Calculated properties

| crystal | space group | case | functional | remark | result | experiment |
|---|---|---|---|---|---|---|
| NaBr2(ClO2) | C2 | gap: HSE06, wavelength: 589, thickness: 500 | DFT-r2SCAN | - | calculated Kane energy E_P of the lowest direct interband transition 1.12 eV | - |
| LiLuMgN2 | P3m1 | - | DFT-r2SCAN | - | formation energy per atom -1.27 eV atom⁻¹ | - |
| TlSe-type In0.5Ga0.5Se | I4/mcm | biaxial ε_∥ = -1.5%, (100) plane | DFT (LDA) | - | E(ε) − E(0) 2.867 meV atom⁻¹; mean in-plane normal stress in the tension-positive convention -1.326 GPa | - |
| Zr3N2 | Immm | - | DFT-PBEsol | - | V/N 14.3 Å3/atom | - |
| Bi2TeSe2 | C2/m | sheet, 1 layer thick | PBE+D3(BJ) | - | cleavage energy 0.42 J/m² | - |
| hcp Zn | P63/mmc | - | WC | - | orientationally averaged unscreened plasma frequency 9.200 eV; bare in-plane plasma frequency ω_p,ab 8.423 eV; intraband plasma frequency ω_p (E ∥ c) 10.59 eV; bulk resistivity × MFP, directional mean 9.207 10⁻¹⁶ Ω m²; ρλ figure of merit for basal-plane transport 10.57 10⁻¹⁶ Ω m²; c-axis resistivity–mean free path product 7.316 10⁻¹⁶ Ω m² | plasma energy 10 eV, plasma energy 10.01 eV |
| B11 TiAg | P4/nmm | +3% biaxial strain in the (001) plane | DFT-PBEsol | - | c-axis resistivity–mean free path product 32.32 10⁻¹⁶ Ω m²; mean in-plane normal stress in the tension-positive convention 3.610 GPa | - |
| HfNi3H4 | I-42m | - | DFT-r2SCAN | - | V/N 7.6 Å3/atom | - |
| NiPdH | P4/mmm | j: 0.1, double counting: fixed, kelvin: 600 | PBEsol+DMFT at 600 K with J = 0.1 eV and a fixed double counting | - | spectral weight on magnetic ions normalised to the total at the poorer edge of the DMFT energy gap, assigned 0 if there is no gap or a broad band sets it 0.0 % | - |
| MoO3 | Pm | - | r2SCAN+rVV10 | - | V/N 12.8 Å3/atom | MoO3 (Pnma): volume 12.69 Å³/atom (diffraction) |
| V2MoO8 | P1 | - | r2SCAN+rVV10 | - | mass density 3.14 g cm⁻³; formation energy with respect to competing phases 94 meV atom⁻¹; cohesive energy per atom 5.77 eV atom⁻¹ | - |
| WOSF | C2 | - | r2SCAN+rVV10 | - | V/N 16.3 Å3/atom | - |
| NiAgCu2 | I-4m2 | - | EAM (force field) | without LO-TO splitting | top zone-centre optical mode 236 1/cm | - |
| Mo3Al | Pm-3m | - | PET-OMat-S (machine-learned potential) | - | V/N 15.5 Å3/atom | - |
| HfTa3C4 | P4/mmm | - | DFT-PBEsol | - | lowest Γ-point phonon frequency excluding acoustic modes (imaginary reported as negative) 114.8 1/cm; ab-plane electron-phonon resistivity at 300 K 20.98 uOhm cm; phonon-limited electrical resistivity ρ_c at 300 K 17.08 uOhm cm; electron-phonon coupling constant λ 0.726; conduction-electron mean free path at 300 K 4.822 nm | - |
| KCu4As | Cmcm | - | r2SCAN+rVV10 | - | spectral bandwidth of optical hyperbolicity 0.89 eV; metric chroma (C*) 2; color coordinate L* 74; a* (CIE 1976 L*a*b*) 1; colour coordinate b* 1; lowest of the three principal plasma energies 0.70 eV | - |